{"formula": "intermetallic CrPt5", "sg": "Pm, No. 6", "case": "+1.2% [010] uniaxial strain", "xc": "PBEsol+DMFT", "theoretical band-gap energy [eV]": 0.00}
{"formula": "Cs2NaSbBr6", "sg": "Fm-3m, No. 225", "xc": "HSE06", "theoretical minimum direct band gap [eV]": 3.41}
{"formula": "manganese zinc antimonide (MnZnSb)", "sg": "P2_1/m, No. 11", "xc": "r2SCAN+rVV10", "maximum magnetic moment on an individual atom [μB]": 3.60, "magnetization [T]": 0.00, "unsigned degree of spin polarisation at EF [%]": 0.00, "energy by which FM order is favored over the best competing order [meV per magnetic atom]": -13}
{"formula": "Ga27As26N", "sg": "P1, No. 1", "case": "hydrogen in an interstitial position", "xc": "r2SCAN, against HSE06's band edges", "depth of the donor charge transition level from the CBM [eV]": 0.20, "deepest defect level measured from the nearest band edge [eV]": 0.20, "defect formation energy of interstitial hydrogen in the +1 charge state for EF at the top of the valence band [eV]": 0.32}
{"formula": "V2S3", "sg": "R-3c", "case": "(11-20) surface, 11.2 Å film", "xc": "PBEsol", "remark": "doubtful", "DOS near EF (about ±0.2 eV) [states/eV per atom]": 0.747, "spin polarisation of the electronic states near the Fermi level [%]": -4.94, "maximum atom-resolved spin moment [μB]": 0.802}
{"formula": "zirconium oxide (ZrO2)", "sg": "Pca2_1, No. 29", "case": "mobile holes (h⁺)", "xc": "PBEsol on HSE06 bands with spin–orbit coupling", "high-energy cut-off of the phonon spectrum [meV]": 99}
{"formula": "GdOBr", "sg": "P4/nmm, No. 129", "case": "for T = 600 K", "xc": "r2SCAN+rVV10", "phonon thermal conductivity [W/m-K]": 3.3, "phonon thermal conductivity of the isotopically pure crystal [W/m-K]": 3.3, "lattice thermal conductivity at a crystallite size of 100 nm [W/m-K]": 2.8, "lattice heat diffusivity [mm²/s]": 1.7, "CV [MJ/(m³ K)]": 1.96, "mode-heat-capacity-weighted average anharmonic linewidth as a percentage of frequency": 3.2}
{"formula": "NiGeSe3", "sg": "C2/m, No. 12", "xc": "r2SCAN+rVV10 shifted to the HSE06 gap", "RI (long-wavelength limit)": 3.02, "ε_inf": 9.13, "n(589 nm)": 3.95, "double refraction at long wavelengths": 0.249, "birefringence (λ = 589 nm)": 0.591, "direct absorption onset at α = 1 μm⁻¹ [eV]": 1.87}
{"formula": "Al2SbP(112) surface", "sg": "P-4m2, No. 115", "xc": "r²SCAN", "VBM depth below vacuum [eV]": 5.30}
{"formula": "GdVO2(SeO3)2", "sg": "P21/m", "xc": "r²SCAN", "E_hull [meV atom⁻¹]": 0.0, "E_coh per atom [eV/atom]": 5.03, "crystal density [g/cc]": 5.14}
{"formula": "intermetallic Ca2Zn3Al6", "sg": "P-62m, No. 189", "xc": "r²SCAN", "⟨ε2^inter⟩ (800–2500 nm)": 26}
{"formula": "sodium cobalt protactinium oxide (Na4Co3PaO8)", "sg": "C2/m, No. 12", "xc": "HSE06", "theoretical energy gap including spin-orbit interaction [eV]": 2.23}
{"formula": "copper niobium sulfide (CuNbS2)", "sg": "P6_3/mmc, No. 194", "xc": "r²SCAN", "magnitude of e²qQ/h at the Nb site [MHz]": 37.9, "position of the highest-frequency peak in the niobium NQR spectrum [MHz]": 6.32, "main component Vzz of the EFG tensor at S [×10²¹ V/m²]": 2.23, "sulfur electric field gradient (EFG) asymmetry parameter": 0.00, "magnitude of e²qQ/h at the S site [MHz]": 3.75, "position of the highest-frequency peak in the sulfur NQR spectrum [MHz]": 1.87}
{"formula": "Cu3NbTe3Se", "sg": "R3m, No. 160", "xc": "HSE06 with spin–orbit coupling", "thermoelectric power of the undoped crystal at 900 K [μV K⁻¹]": 332}
{"formula": "lanthanum lithium cadmium arsenide (LaLiCdAs2)", "sg": "P3m1, No. 156", "case": "biaxial ε∥ = -0.75%, (0001) plane", "xc": "SCAN", "CBM effective mass [m0]": 0.47}
{"formula": "Ti4CuAlN2", "sg": "P-6m2", "xc": "r²SCAN", "ΔHf [eV/atom]": -1.15}
{"formula": "tantalum oxide (Ta2O5)", "sg": "Pmmn, No. 59", "case": "+0.5% [100] uniaxial strain", "xc": "PET-OMat-S+D3(BJ) (machine-learned potential)", "volume [Å3/atom]": 14.0, "experiment": "unstrained Ta2O5 (Pmmm): volume = 12.73 Å³/atom (diffraction)"}
{"formula": "MgTl2SiSe4", "sg": "I-42m, No. 121", "xc": "PBEsol", "volume [Å3/atom]": 25.6}
{"formula": "La8Bi3Sb3", "sg": "C2", "xc": "r2SCAN+rVV10", "volume [Å3/atom]": 33.3}
{"formula": "lanthanum europium ruthenium silicide (LaEuRu4Si4)", "sg": "P4/mmm, No. 123", "xc": "r²SCAN", "plasma energy [eV]": 3.57, "rms electron group velocity at EF [×10⁵ m/s]": 3.78, "ρ·λ [×10⁻¹⁶ Ω m²]": 16.2, "minimum plasma frequency [eV]": 3.14, "maximum plasma frequency [eV]": 4.30, "ρ × λ (best axis) [×10⁻¹⁶ Ω m²]": 11.7}
{"formula": "strontium palladium phosphide (Sr2Pd4P3)", "sg": "I-4m2, No. 119", "xc": "r²SCAN", "shear modulus [GPa]": 42.3, "tensile modulus [GPa]": 112, "Poisson's ratio": 0.32, "crystal density [g/cc]": 6.72, "bulk modulus B [GPa]": 105, "universal anisotropic index": 0.04}
{"formula": "intermetallic HfTiMn4", "sg": "F-43m, No. 216", "case": "ISPIN = 1", "xc": "r²SCAN", "crystal density [g/cc]": 9.45, "E_coh per atom [eV/atom]": 3.93, "D(EF) [per eV per atom]": 1.716}
{"formula": "calcium mercury zinc sulfide (Ca2HgZnS4)", "sg": "I-42m, No. 121", "xc": "r2SCAN+rVV10", "volume [Å3/atom]": 26.2}
{"formula": "tin mercury selenide (SnHgSe2)", "sg": "R3m, No. 160", "case": "two-dimensional structure, 2-layer slab", "xc": "LDA", "cleaving energy [J m-2]": 0.33}
{"formula": "NaBaP3O6N3H3", "sg": "C2/m, No. 12", "xc": "HSE06", "theoretical band-gap energy [eV]": 6.59}
{"formula": "RbO2H2F", "sg": "P-421m", "xc": "r²SCAN", "1D u_rms(Rb) at 0 K [Å]": 0.056, "1D u_rms(O) at 0 K [Å]": 0.083, "1D u_rms(H) at 0 K [Å]": 0.128, "1D u_rms(F) at 0 K [Å]": 0.080}
{"formula": "orthorhombic Sb2Se3", "sg": "Pnma, No. 62", "case": "antimony-site magnesium, 4c site (0.03, 0.25, 0.17), most favorable growth conditions for this defect", "xc": "r2SCAN+rVV10 with HSE06 band edges", "defect formation energy ΔHD,q (q = +1, EF = EV) [eV]": 0.55, "defect formation energy ΔHD,q (q = -1, EF = EV) [eV]": 1.12}
{"formula": "zirconium molybdenum ruthenium silicide (Zr3MoRu2Si3)", "sg": "Amm2, No. 38", "case": "uniaxial [001] strain of -1.5%, laterally clamped", "xc": "SCAN", "remark": "doubtful: the average over energy may be far from the value at the Fermi level itself, and can even change the other way", "DOS near EF (about ±0.2 eV) [states/eV per atom]": 0.319}
{"formula": "cesium lithium manganese chloride (CsLiMnCl6)", "sg": "P312, No. 149", "xc": "r2SCAN+U+rVV10", "magnetization M [Bohr magnetons per atom]": 0.33}
{"formula": "La4Sc4PS10Cl", "sg": "P1, No. 1", "xc": "r²SCAN", "crystal density [g/cc]": 4.03, "formation energy ΔEcp relative to the most competing phases [meV atom⁻¹]": 54, "E_coh per atom [eV/atom]": 5.61}
{"formula": "GaAl2BAs4", "sg": "R3m, No. 160", "xc": "optB86b-vdW", "remark": "doubtful: the gap is so narrow that the bands may be inverted", "mh* (harmonic average over directions) [m0]": 0.145}
{"formula": "(NH4)2Co[B6O7(OH)6]2·4H2O", "sg": "P-1, No. 2", "xc": "r2SCAN+U+rVV10 shifted to the HSE06 gap", "RI (long-wavelength limit)": 1.53, "ε_inf": 2.35, "n(589 nm)": 1.54, "double refraction at long wavelengths": 0.058, "birefringence (λ = 589 nm)": 0.059, "Vd": 86}